Computed values

formula & space group & system & functional & remark & result & measured \\
\hline
omega-titanium & - & at 4 GPa & PBEsol & - & lowest optical-branch frequency at the BZ center (negative for an imaginary mode) 141.1 1/cm; ρ$_{ph}$(300 K) in the ab plane 46.37 μΩ-cm; phonon-induced electrical resistivity in the c direction at 300 K 45.64 μΩ-cm; electron-phonon mass enhancement parameter λ 0.483; conduction-electron mean free path at 300 K 3.256 nm & Ti (P63/mmc) at ambient pressure: resistivity = 45.35 μΩ cm (single crystal, in the basal plane, 273 K), resistivity = 48 μΩ cm (single crystal, along c, 273 K); Ti (hcp, P63/mmc) at ambient pressure: electron–phonon coupling constant = 0.38 \\
trigonal Ba$_{2}$H$_{3}$Br & #164 & - & r2SCAN & - & average volume per atom 21.9 A^3/atom & volume = 21.56 Å³/atom (diffraction) \\
PdTe2 & Pa-3 & - & r²SCAN+rVV10 & doubtful: it includes the strain energy of another functional's geometry & E$_{form}$ -0.31 eV/atom & PdTe2 (P-3m1): formation enthalpy = -75.75 kJ/mol (298.15 K, solution calorimetry) \\
tetragonal In$_{4}$P$_{3}$Sb & #121 & - & PBEsol & doubtful: the gap is so narrow that the bands may be inverted & average electron effective mass 0.02 m0 & - \\
Na2O & Fm-3m & - & PBEsol & - & cell length a 5.529 Å; D$_{calc}$ 2.435 g/cc; nearest-neighbor distance averaged over all atoms 2.394 Å & a = 5.561 Å (antifluorite), density = 2.36 g/cm³ \\
orthorhombic CsBa$_{2}$F$_{5}$ & #44 & - & r2SCAN & - & total magnetic moment per atom 0.00 μB per atom & - \\
hexagonal B$_{4}$N$_{3}$P & #187 & - & rev-vdW-DF2 & - & lowest optical-branch frequency at the BZ center (negative for an imaginary mode) -477.9 1/cm & - \\
tetragonal La$_{2}$Al$_{4}$H & #115 & - & r2SCAN & - & D$_{calc}$ 4.40 g/cc; E$_{coh}$ 4.02 eV/atom; DOS(E$_{F}$) 0.25 per eV per atom & - \\